formula	volume of the unit cell (experimental) [Å³]
SrSn2Pt (Cmcm, 16 atoms per cell, single crystal, X-ray diffraction)	410
Cr5Ge3 (Cr5Si3 type, I4/mcm, 32 atoms per cell)	424
CeCuGe (P63/mmc, Z = 2, 15 K, neutron powder diffraction)	126
Ba3Ga3N5 (C2/c, Z = 8, 293 K, diffraction)	1530
Ca2CuO2Br2 (K2NiF4 type, I4/mmm, 14 atoms per cell, X-ray diffraction)	259
C14H18GeI6N2 (Ccc2, 164 atoms per cell, 150 K, diffraction)	2420
Ga4Pb4GeS12 (tetragonal, P-421c, Z = 2)	984
Au6Hg5 (hexagonal, P63/mcm, Z = 2, in equilibrium with Au3Hg, Guinier X-ray diffraction)	429
SnS2 (hexagonal, P-3m1, Z = 1)	67
DyNi2B2C (I4/mmm, 12 atoms per cell, single crystal, 295 K, single-crystal X-ray diffraction)	132
LaPtSi3 (tetragonal BaNiSn3-type, I4mm, Z = 2, powder XRD)	182
KH6C3NO5 (P21/c, 64 atoms per cell, 100 K, diffraction)	637
PuBe13 (NaZn13 type, Fm-3c, 112 atoms per cell, polycrystal, X-ray diffraction)	1080
LuAlB4 (Cmmm, Z = 4, 298 K, diffraction)	237
Ca2ZnSi2O7 (P-421m, 24 atoms per cell, diffraction)	308
Ca3SbFe3Si2O14 (langasite, P321, 23 atoms per cell, 300 K, x-ray powder diffraction)	288
C7H12N3Rb (P-1, Z = 2, 150 K, diffraction)	428
Ba8Si46 (type I clathrate, Pm-3n, 54 atoms per cell, Rietveld refinement)	1100
BaS (cF8, Fm-3m, Z = 4)	260
Cu5Si2S7 (Cc, Z = 4, diffraction)	982
TbMnO3 (orthorhombic distorted perovskite, Pnma, Z = 4, 300 K, Pbnm setting, powder neutron diffraction)	230
CdPtF6 (LiSbF6 type, R-3, hexagonal axes, Z = 3, powder)	332
Rb2PdI6 (Pnma, Z = 4, diffraction)	1430
SrMnO3 (P63/mmc, Z = 4, powder X-ray diffraction)	234